Calculated properties

crystal & symmetry & case & measured & functional & remark & result \\
\hline
MgIn$_2$GeN$_4$ & I$\bar{4}$2m, no. 121 & - & - & r2SCAN & - & single-crystal elastic constant C11 212 GPa; single-crystal elastic constant C12 113 GPa; single-crystal elastic constant C13 127 GPa; single-crystal elastic constant C33 187 GPa; single-crystal elastic constant C44 107 GPa; single-crystal elastic constant C66 95.1 GPa \\
ZnGaAsS & R3m, no. 160 & - & - & HSE06 & - & computed bandgap energy 1.8 eV \\
Ba2P7Br & P21/m & - & - & r2SCAN with spin–orbit coupling & - & intrinsic Seebeck coefficient at 900 K 121 uV/K \\
Ca$_4$MgSi$_2$N$_6$ & Fddd, no. 70 & N vacancy, site 16f at 0.12 0.49 0.12 & - & HSE06 & - & (2+/3+) charge transition level above the VBM 0.33 eV; (2+/3+) charge transition level below the CBM 3.31 eV; (+/2+) charge transition level above the VBM 0.61 eV; (+/2+) charge transition level below the CBM 3.04 eV; (0/+) charge transition level above the VBM 2.67 eV; (0/+) charge transition level below the CBM 0.98 eV \\
tetragonal BiOCl & P4/nmm & V on Bi's site & - & r2SCAN+rVV10 with HSE06 band edges & - & zero-phonon energy for electron capture at a centre of charge +1 1.86 eV; reorganisation energy λ for electron capture by a centre of charge +1 1.01 eV; mean phonon energy of the q → q − 1 electron-capture transition with q = +1 49 meV; PL band maximum ħω_max for radiative capture of a CBM electron in charge state +1 0.85 eV; PL FWHM (300 K, electron capture, initial charge +1) 0.61 eV \\
ScFe$_2$CP & Cmcm, no. 63 & neutral Fe vacancy, 30-atom cell & - & PBEsol & - & electronic DOS in a window of about ±0.4 eV centered on the Fermi energy 0.585 states/eV per atom \\
Cu$_2$ZnIn$_2$S$_5$ & Cm, no. 8 & Cr dopant on a Zn site, in the growth that favours it most & - & r2SCAN with HSE06 band edges & - & formation energy (charge +2, Fermi level at VBM) 0.67 eV; formation energy (charge +1, Fermi level at VBM) 0.57 eV; formation energy (charge 0, Fermi level at VBM) 1.03 eV; formation energy (charge -1, Fermi level at VBM) 2.36 eV \\
tetragonal LiErO$_2$ & - & conduction-band electrons & - & HSE06 & - & Seebeck coefficient S at T = 600 K and doping concentration 1e+18 cm⁻³ -484 uV/K; Seebeck coefficient S at T = 600 K and doping concentration 1e+19 cm⁻³ -289 uV/K; Seebeck coefficient S at T = 600 K and doping concentration 1e+20 cm⁻³ -118 uV/K \\
CoNi$_5$Si$_3$ & Pnma, no. 62 & - & - & r2SCAN & - & volumetric mass density 7.58 g/cm^3; E$_{hull}$ (compound itself excluded from the hull) 0 meV/atom; cohesive energy 5.16 eV atom⁻¹; D(E$_F$) 0.38 per eV per atom \\
Ca3Mg2Cu2As4 & P-3m1 & Sc substituting for Ca (9-fold site), 1 in 9 & - & DD-r2SCANH & doubtful & computed max. energy gap near E$_F$ 0.457 eV; M$_{tot}$ per cell 0.500 Bohr magnetons; largest local spin magnetic moment μ$_{spin}$ 0.192 Bohr magnetons \\
cubic indium arsenide & F$\bar{4}$3m, no. 216 & on the r2SCAN+rVV10 structure & band gap 0.36 eV & QSGW with the vertex & - & computed bandgap energy 0.5 eV \\
KAgSiAs$_2$ & Cmme, no. 67 & - & - & HSE06 & - & computed E$_g$ (direct) 1.18 eV; computed band gap including spin-orbit coupling 0.93 eV \\
CaAuScSe$_3$ & P2$_1$/m, no. 11 & - & - & r2SCAN & - & absorption cross section per unit volume of a small sphere in water from 400 to 700 nm 6.7 μm²/μm³; absorption cross section per unit volume of a small sphere in water from 700 to 1350 nm 1.8 μm²/μm³ \\
RbAuS$_2$ & P4/mbm, no. 127 & - & - & PBEsol & - & long-wavelength refractive index n$_∞$ averaged over polarisation directions 2.510 \\
YSc$_2$Ag & P4mm, no. 99 & - & - & r2SCAN & - & spectral extent of optical hyperbolicity 0.00 eV; absorptive part ε$_2$ of the interband dielectric function averaged from 800 to 2500 nm 30 \\
NaLiUS$_3$ & P2$_1$/m, no. 11 & - & - & r2SCAN & - & E_above_hull 38 meV/atom; cohesive energy 4.50 eV atom⁻¹; volumetric mass density 4.57 g/cm^3; DFT+SOC formation energy -1.671 eV atom⁻¹ \\
Ga$_4$GeSb$_2$Te & I$\bar{4}$2m, no. 121 & - & - & PBEsol & - & elastic modulus C$_{44}$ 38.31 GPa; VRH Poisson's ratio 0.253; polycrystalline P-wave velocity 4.090 km/s; transverse acoustic velocity v$_T$ in polycrystalline form 2.353 km/s; θ$_D$ from the mean sound velocity 258.0 K \\
P4/mbm Hf3Si2(100) on P21/c SrNb2O6(101) & - & - & - & r2SCAN+rVV10 with HSE06 band edges & this method failed a lab check: a barrier's change between two metals on one substrate & φ$_{Bn}$ 0.24 eV; φ$_{Bp}$ 4.27 eV \\
MgLuNi2P2 & P-3m1 & - & - & PBEsol & - & ρ × λ parallel to the c axis 42.97 10⁻¹⁶ Ω m² \\
Ag$_2$AlSbSe$_4$ & P1, no. 1 & - & - & r2SCAN+rVV10 & - & computed E$_g$ (direct) 1.24 eV; computed band gap including spin-orbit coupling 0.91 eV \\
MgAu2Bi & P4/mmm & (110) surface, 4.8 Å film & - & HSE12s & - & electronic DOS in a window of about ±0.2 eV centered on the Fermi energy 0.397 states/eV per atom \\
Gd$_3$YO$_6$ & R$\bar{3}$, no. 148 & - & - & r2SCAN & - & Néel temperature T$_N$ 5.1 K; magnetic ordering temperature in the mean-field approximation 11 K; θ$_{CW}$ -17 K; energy span of the magnon dispersion 0.90 meV; maximum magnon propagation speed 0.29 km/s; lowest magnon velocity 0.17 km/s \\
KLiCoO3 & Cmcm & - & - & r2SCAN+U shifted to the HSE06 gap & - & computed onset–gap separation (E$_{onset}$ − E$_{gap}$) 0.26 eV; E$_{onset}$ (direct absorption, α = 10/μm) 2.79 eV; coefficient of direct absorption for 589 nm light 0.64 per μm; ideal solar cell efficiency for a 0.5 μm thick absorber with direct absorption only 18.9 % \\
Tl$_2$SiF$_6$ (thallium hexafluorosilicate) & Fm$\bar{3}$m, no. 225 & - & - & r2SCAN & - & strongest IR peak position 713 cm^-1; intensity of the strongest IR band 1585 km/mol; total infrared intensity 2396 km/mol; maximum polar LO phonon wavenumber 764 cm^-1 \\